rhombohedral GaTe (R3m, rhombohedral)
functional: r2SCAN+D3(BJ)
computed lowest direct band-gap energy E_dir: 1.095 eV
expt.: GaTe (P63/mmc): smallest direct gap = 1.45 eV (film, optical transmission)

cubic SrF2 (Fm-3m)
functional: AM05
computed lowest direct band-gap energy E_dir: 7.197 eV

LiBaF3 (Pm-3m)
functional: DFT (PBEsol)
computed lowest direct band-gap energy E_dir: 6.610 eV
expt.: optical gap = 10.08 eV (single crystal, VUV absorption edge)

rock-salt BaSe
functional: DFT (PBE)
computed lowest direct band-gap energy E_dir: 2.201 eV
expt.: smallest direct gap = 3.66 eV (NaCl structure, 2 K, at X)

orthorhombic HfSiO₄ (Ima2, orthorhombic)
functional: HSE06@PBE
computed lowest direct band-gap energy E_dir: 6.132 eV

LaYAl2O6 (P4/mmm), at 1.5 GPa
functional: optB88-vdW
computed lowest direct band-gap energy E_dir: 3.605 eV

tetragonal GaAl₃N₄ (I-42m, tetragonal)
functional: AM05
computed lowest direct band-gap energy E_dir: 3.287 eV
expt.: GaAl3N4 (alloy, P63mc): band gap = 5.2 eV (film, doped, 295 K, photoluminescence)

sphalerite (ZnS), -1.6% uniaxial strain along [111]
functional: DFT (PBEsol)
computed lowest direct band-gap energy E_dir: 2.042 eV
expt.: unstrained ZnS (cubic, F-43m): band gap = 3.67 eV (298 K)

tetragonal InBN₂ (P-4m2, tetragonal), +1% biaxial strain in the (001) plane
functional: GW (G0W0 from PBEsol)
computed lowest direct band-gap energy E_dir: 1.670 eV

trigonal ScGaAlN₃ (P3m1, trigonal)
functional: GW (G0W0 from PBEsol)
computed lowest direct band-gap energy E_dir: 3.370 eV

tetragonal GaAlSb₂ (P-4m2, tetragonal), +2.4% biaxial strain in the (001) plane, other dimensions held
functional: r2SCAN meta-GGA
computed lowest direct band-gap energy E_dir: 0.525 eV

rhombohedral Bi₂InSbSe₆ (R3m, rhombohedral)
functional: r2SCAN+rVV10
computed lowest direct band-gap energy E_dir: 0.456 eV

tetragonal InAlP₂ (P-4m2, tetragonal), -0.8% uniaxial strain along [110]
functional: DFT (PBEsol)
computed lowest direct band-gap energy E_dir: 1.630 eV
expt.: Al0.5In0.5P (alloy, F-43m): smallest direct gap = 2.69 eV (film, 5 K)

Sr2PBr (R-3m)
functional: GLLB-SC
computed lowest direct band-gap energy E_dir: 3.421 eV

tetragonal Zn₃STe₂ (I-4m2, tetragonal)
functional: DFT (PBEsol)
computed lowest direct band-gap energy E_dir: 1.017 eV

monoclinic Mg₂STe (Cm, monoclinic), (010) facet, 10.8 Å film
functional: PW91
computed lowest direct band-gap energy E_dir: 2.253 eV